Simulation summary

r²SCAN gives Sc3MgRu2 [P4/mmm] a calculated band gap of 0.00 eV.
r²SCAN predicts that orthorhombic K2 S2 Te1 [Cmc2_1, No. 36] has a density of 3.04 g/cm³ and a cohesive energy of 2.94 eV/atom.
When HCdOCl (P63mc) is measured, the volume is 14.87 Å³/atom (diffraction). r²SCAN predicts that HCdOCl [P63mc] has a volume of 15.1 Å³/atom.
PET-OMAD-S (machine-learned potential) gives Ti2InC [P63/mmc] a volume of 14.7 Å³/atom.